DFT results

Mg3MoO6 (R-3)
functional: HSE
calculated min. direct gap: 4.06 eV
density: 4.08 g/cm³
decomposition energy ΔE_d (compound minus competing phases): 77 meV atom⁻¹

MFM-300(In) (C₁₆H₈In₂O₁₀), (100) surface, terminated by H (out of In₂H) over a half layer of H₂O₄, 2 O, 2 In (out of In₂H) and 2 C
functional: r²SCAN+rVV10
perpendicular relaxation of the outermost hydrogen atoms away from the slab's central plane: -0.23 Å

La2ScZrO (P4/mmm)
functional: r²SCAN
bare intraband plasma frequency ħω_p: 2.95 eV
lowest bare plasma energy over all polarisations: 2.88 eV
first (lowest) plasmon energy: 9.70 eV
−Re(ε)/Im(ε) at a wavelength of 633 nm: 0.40
opaque-surface solar absorptance α_sol: 38 %
visible light transmittance of a 10 nm film: 26 %

C₉H₁₄ClNO₄S₂ (P1̄, no. 2)
functional: r²SCAN+rVV10
bulk modulus: 13 GPa

KTaO3 (Pm-3m)
functional: HSE06+D3
volume per atom: 12 Å3/atom
experiment: volume = 12.69 Å³/atom (298 K, diffraction)

Er₃Ni₇B₂ (P6₃/mmc, no. 194)
functional: r²SCAN
reflectivity for light of wavelength 450 nm: 54 %
reflectivity for light of wavelength 550 nm: 55 %
reflectivity for light of wavelength 633 nm: 60 %
reflectivity for light of wavelength 650 nm: 60 %

K₃AcNp₂S₆ (C2/m, no. 12)
functional: r²SCAN+rVV10
minimum Np–S interatomic distance: 2.84 Å
minimum Ac–S interatomic distance: 2.97 Å
minimum K–S interatomic distance: 3.15 Å

Zr₅Fe₂Pd (I4/mcm, no. 140)
functional: r²SCAN
remark: metallic, and in good metals electrons carry most of the heat
ratio of bulk to shear moduli (K/G): 4.14
longitudinal acoustic velocity: 4.44 km/s
sound velocity v_T (shear mode): 1.90 km/s
Debye sound velocity v_D: 2.14 km/s
Θ_D: 240 K
minimum lattice thermal conductivity κ_min: 0.64 W/m-K

ordered Mg₀.₅Hg₀.₅SiP₂ (I4̄, no. 82)
functional: r²SCAN
magnetic moment: 0.0 μB/atom

YScTe₂ (Pmma, no. 51)
functional: r²SCAN
formation energy per atom: -1.4 eV atom⁻¹

AgBiS₂ (silver bismuth disulfide) (R3̄m, no. 166)
functional: r²SCAN
pressure dependence ∂ν_i/∂P of the highest-frequency vibration: 4.6 cm-1/GPa
−d ln ω_max/d ln V: 1.21
minimum phonon Gruneisen parameter with a low-frequency cutoff of 50 cm-1: 1.13
modulus of volume elasticity: 67 GPa

LaAgIn₅ (P4/mmm, no. 123)
functional: r²SCAN+SOC
volume per atom: 26 Å3/atom

W₂C (tungsten semicarbide) (Pnnm, no. 58), (100) surface, terminated by a half layer of C over W
functional: r²SCAN
work function φ: 5.2 eV
experiment: W2C (phase not stated): work function = 4.58 eV (thermionic emission)

MgHfIrIn (F4̄3m, no. 216)
functional: LDA
formation energy per atom: -0.5 eV atom⁻¹

VOF₃ (vanadyl trifluoride) (Cm, no. 8)
functional: r²SCAN+rVV10
hole DOS mass m_dh: 21 m_e
N_v at 300 K: 2.4e+21 per cm³
VB1–VB2 splitting: 0.13 eV

Mn₂FeGeC (C2/m, no. 12)
functional: r²SCAN
electric field gradient V_zz at Ge: -4.96 ×10²¹ V/m²
(V_xx − V_yy)/V_zz at the Ge site: 0.69
modulus of the germanium nuclear quadrupole coupling e²Qq/h: 23.5 MHz
maximum germanium nuclear quadrupole resonance (NQR) frequency: 3.76 MHz
electric field gradient V_zz at C: 0.32 ×10²¹ V/m²
(V_xx − V_yy)/V_zz at the C site: 0.52

La2SnCl2 (P-3m1)
functional: r²SCAN+rVV10
E_above_hull: 24 meV atom⁻¹
crystal binding energy relative to isolated atoms: 4.87 eV atom⁻¹
density: 5.09 g/cm³
formation enthalpy with spin-orbit coupling: -1.961 eV atom⁻¹

In₄Te₃ (tetraindium tritelluride) (Pnnm, no. 58)
functional: r²SCAN+rVV10
VB1–VB2 splitting: 0.20 eV

Hf₂Pt₉Pd (P4/mmm, no. 123), neutral C interstitial defect (Cᵢ), 24-atom cell, from the pure elements
functional: LDA
remark: doubtful: it includes the strain energy of another functional's geometry
energy of formation: 0.7 eV

La₆MnSn₂S₁₄ (P3, no. 143)
functional: r²SCAN
rms vibrational amplitude of lanthanum in the c direction at 298 K: 0.102 Å
u_rms of La perpendicular to c at 298 K: 0.089 Å
rms vibrational amplitude of manganese in the c direction at 298 K: 0.133 Å
u_rms of Mn perpendicular to c at 298 K: 0.100 Å
rms vibrational amplitude of tin in the c direction at 298 K: 0.079 Å
u_rms of Sn perpendicular to c at 298 K: 0.101 Å

BaY₂In₃ (P4/mmm, no. 123)
functional: r²SCAN
real relative permittivity (n² − k²) at 633 nm: -2.2
dielectric loss factor ε″ at 633 nm wavelength: 20

In2BP3 (I-4m2)
functional: GGA-PBEsol
single-crystal elastic constant C33: 154.9 GPa
single-crystal elastic constant C44: 48.64 GPa
Poisson's ratio from the Hill-averaged bulk and shear moduli: 0.297
H_V (empirical estimate): 6.081 GPa
v_L (polycrystal): 5.503 km/s
transverse wave speed c_T in a polycrystalline solid: 2.958 km/s

Zr₂IrPt₅ (Pbam, no. 55)
functional: r²SCAN
wavelength of the reflectance dip: 580 nm
reflectivity at the dip: 52 %

C₇H₇ClO₄ (P1̄, no. 2)
functional: r²SCAN+D3(BJ)
remark: doubtful
orientationally averaged effective hole mass (harmonic average): 5.104 m_e

CaSi₂S₅ (Cmce, no. 64)
functional: r²SCAN
modulus of rigidity: 15 GPa
Young's modulus: 39 GPa

ordered AgGaTe₀.₅Se₁.₅ (C2, no. 5), conduction electrons
functional: HSE06 + spin-orbit coupling
900 K Seebeck coefficient when doped to 1e+18 carriers per cubic centimeter: -369 μV/K
900 K Seebeck coefficient when doped to 1e+19 carriers per cubic centimeter: -185 μV/K
900 K Seebeck coefficient when doped to 1e+20 carriers per cubic centimeter: -65 μV/K

BaCa₂Ti₂O₇ (I4/mmm, no. 139)
functional: r²SCAN
volume per atom: 13 Å3/atom

RhCu (P4/nmm, no. 129)
functional: HSE
calculated bandgap energy: 0.0 eV

HfAu₄Ag (C2/m, no. 12)
functional: r²SCAN
volume per atom: 18 Å3/atom

1T-tantalum diselenide (P3̄m1, no. 164), -2% uniaxial strain along [1-100]
functional: rVV10
lowest zone-centre optic mode frequency (negative when imaginary): 137.2 cm^-1

La₂Ir₅AlB₂ (P4/mbm, no. 127)
functional: r²SCAN
reflectivity for light of wavelength 450 nm: 44 %
reflectivity for light of wavelength 550 nm: 47 %
reflectivity for light of wavelength 633 nm: 48 %
reflectivity for light of wavelength 650 nm: 48 %

Ti₃SiC₂ (titanium silicocarbide) (P6₃/mmc, no. 194)
functional: vdW-DF3-opt2
bulk modulus: 191 GPa
experiment: bulk modulus = 187 GPa (polycrystal)